Simulation summary

* Zn15Hf16GeO48 in R3: r²SCAN computed Eg^SOC 2.76 eV
* SrZr0.125Sn0.875O3 in Pnma, random alloy: HSE06 computed Eg^SOC 4.16 eV, computed Eg (direct) 4.32 eV
* PtO(PO4) in C2/c: r²SCAN computed Eg^SOC 0.00 eV
* Ga2Te5 in I4/m, temperature: 600, carriers: holes, doping: 19: r2SCAN's bands with HSE06's correction to the gap (with spin-orbit coupling) computed Eg^SOC 1.46 eV [measured: Ga2Te5 (I4/m): smallest direct gap 1.36 eV (film, optical absorption corrected for scattering)]